DFT results

non-crystalline (Ta2O5)0.79(Ga2O3)0.21
functional: r²SCAN+rVV10
remark: a learned potential made the glass
Cahill-Pohl lower limit to the thermal conductivity at 300 K: 0.77 W/m-K
Cahill-Pohl minimum thermal conductivity at high temperature: 0.82 W/m-K
vL: 3.99 km s⁻¹
transverse sound speed cT: 2.24 km s⁻¹

potassium antimonide (KSb) [P2_1/c]
functional: PBEsol
formation energy from the elements: -0.4 eV atom⁻¹
experimental value: formation enthalpy -82.42 kJ/mol (298.15 K, National Bureau of Standards selected value)

crystalline MoNbN2 on amorphous ZrO2 with 7 O/nm² between them
functional: r2SCAN
remark: a learned potential made the glass
work function Φ of the detached electrode: 6.176 eV

sodium manganese plutonium sulfide (Na2MnPuS4) [P2/m]
functional: r²SCAN shifted to the HSE06 gap
index of refraction at 7° to the a-axis for a wavelength of 589 nm: 2.18
refractive index (589 nm, nearly ⊥ ab plane): 2.32
nb(589 nm): 2.54

rubidium potassium barium bromide (Rb3K2BaBr6) [C2/m]
functional: r²SCAN+rVV10
T_vis of a 10 nm film: 97 %
hyperbolic bandwidth: 0.38 eV
average interband contribution to Im(ε) in the 800–2500 nm range: 0.69

ruthenium nitride (Ru2N) [P6_3/mmc]
functional: r2SCAN
mass density: 10.89 g/cc
⟨dNN⟩: 2.109 angstrom
unit-cell edge length a: 2.743 angstrom
cell parameter along the c axis: 10.12 angstrom
mean distance between the ruthenium site and the 3 closest atoms: 2.109 angstrom

TiVMn2 [P4/mmm]
functional: r2SCAN
reflectance at 450 nm: 47 %
reflectance at 550 nm: 48 %
reflectance at 633 nm: 51 %
reflectance at 650 nm: 51 %

indium phosphide (InP), P monovacancy (V_{P})
functional: r²SCAN+rVV10 with HSE06 band edges
remark: further charges may be stable
PL FWHM (300 K, hole capture, initial charge -1): 0.34 eV

Zr4Co3Si [Pm]
functional: r2SCAN
electronic density of states at the Fermi level N(EF): 0.58 per eV per atom

lanthanum nickel cobalt oxide (La4NiCo3O12) [P-1]
functional: r²SCAN+U
Js: 0.35 T

Rb4HCl2F [P2/m]
functional: r²SCAN+rVV10
shortest Rb–F distance: 2.89 angstrom
shortest Rb–H distance: 2.97 angstrom
shortest Rb–Cl distance: 3.19 angstrom

VPdAu intermetallic [C2/c]
functional: r2SCAN
C44: 72.1 GPa
C55: 29.9 GPa
C66: 84.9 GPa
C15: 15.9 GPa
C25: -21.1 GPa
C35: -30.2 GPa

nickel chromium sulfide (NiCr5S8) [P-1]
functional: r2SCAN
C44: 54.9 GPa
C55: 50.2 GPa
C66: 51.2 GPa
C14: 4.3 GPa
C15: 5.0 GPa
C16: 5.5 GPa

Sr2Cu2ZnO2S2 [I4/mmm]
functional: the Bethe-Salpeter equation for an X-ray absorption spectrum (on r²SCAN's bands)
Bethe–Salpeter S 1s photoabsorption cross section at the lowest-energy peak: 0.26 Mb

Ba2Sr2Cu3CoO12 [Pm]
functional: r2SCAN
net spin moment: 0.2 μB/atom

Ru4Ga3Al intermetallic [Pmmm]
functional: r2SCAN
lightness in the CIE L*a*b* color space: 61
redness (a*): 8
colour coordinate b*: -17
CIELAB chroma C*: 19